Computed values

Task: estimate the DFT (PBEsol) result for C15 LaPt2 (Fd-3m, no. 227).
Answer: volume per atom 19 Å3/atom
Measurements on it find a volume of 19.63 Å³/atom (diffraction).

Q: What does r²SCAN+U give for NaMoO3 (P-1, no. 2)?
A: The volume per atom is 13 Å3/atom.

Q: What does DFT (PBEsol) give for zincblende ZnTe?
A: The volume per atom is 28 Å3/atom.
When it is measured, the volume is 28.08 Å³/atom (diffraction).

Task: estimate the r²SCAN+rVV10 result for UMnPN (P4/nmm, no. 129).
Answer: volume per atom 15 Å3/atom

Q: What does MACE-MPA-0 (machine-learned potential) give for NbSiAs (P4/nmm, no. 129) ((001) plane strained biaxially by -2%)?
A: The volume per atom is 16 Å3/atom.
As measured, unstrained NbSiAs (P4/nmm) has a volume of 16.04 Å³/atom (diffraction).

Q: What does DFT (PBE) give for Hg3STe2 (I-4m2, no. 119)?
A: The volume per atom is 33 Å3/atom.

Task: estimate the DFT (PBEsol) result for LiZr2NbIn2 (P4/mmm, no. 123).
Answer: volume per atom 20 Å3/atom

Q: What does PET-OMAD-S (machine-learned potential) give for zinc-blende InSb (F-43m)?
A: The volume per atom is 35 Å3/atom.
In the lab, it shows a volume of 33.85 Å³/atom (diffraction).

Q: What does r²SCAN+rVV10 give for Li2HfN2 (P-3m1, no. 164)?
A: The volume per atom is 10 Å3/atom.

Task: estimate the DFT (PBEsol) result for CoIr2Al3 (P-3m1, no. 164).
Answer: volume per atom 13 Å3/atom

Task: estimate the rev-vdW-DF2 result for N2S3O5 (Cm, no. 8).
Answer: volume per atom 17 Å3/atom

Q: What does PET-OMat-S (machine-learned potential) give for cubic SrCl2 ((001) plane strained biaxially by +3%)?
A: The volume per atom is 31 Å3/atom.
As measured, unstrained SrCl2 (Fm-3m) has a volume of 28.30 Å³/atom (diffraction).

Task: estimate the DFT (PBEsol) result for WC-type MoC (2.5 GPa).
Answer: volume per atom 10 Å3/atom

Task: estimate the r2SCAN meta-GGA result for B2 IrAl (Pm-3m, no. 221) (6 GPa).
Answer: volume per atom 13 Å3/atom

Q: What does r2SCAN meta-GGA give for Pt2GaSb (P-6m2, no. 187)?
A: The volume per atom is 19 Å3/atom.

Task: estimate the r2SCAN meta-GGA result for HfCo3B (Pm-3m, no. 221).
Answer: volume per atom 11 Å3/atom

Task: estimate the r²SCAN+rVV10 result for BaSn2Sb2 (P-3m1, no. 164).
Answer: volume per atom 36 Å3/atom

Q: What does r2SCAN meta-GGA give for Cd2ZnGe (F-43m)?
A: The volume per atom is 20 Å3/atom.

Task: estimate the DFT-LDA result for TaWMoAl (F-43m, no. 216).
Answer: volume per atom 15 Å3/atom

Task: estimate the DFT (PBEsol) result for ordered Sn0.5Ge0.25Si0.25 (P-4m2, no. 115).
Answer: volume per atom 28 Å3/atom

Task: estimate the r2SCAN meta-GGA result for LiRhSi4 (I4/mcm, no. 140).
Answer: volume per atom 14 Å3/atom

Q: What does r2SCAN meta-GGA give for cubic BaPtAs?
A: The volume per atom is 26 Å3/atom.

Q: What does r²SCAN+rVV10 give for RbMnTaS4 (Ama2, no. 40)?
A: The volume per atom is 28 Å3/atom.

Task: estimate the SevenNet-0 (machine-learned potential) result for BaPbZr2O6 (Pmm2) (+3% biaxial strain in the (001) plane).
Answer: volume per atom 16 Å3/atom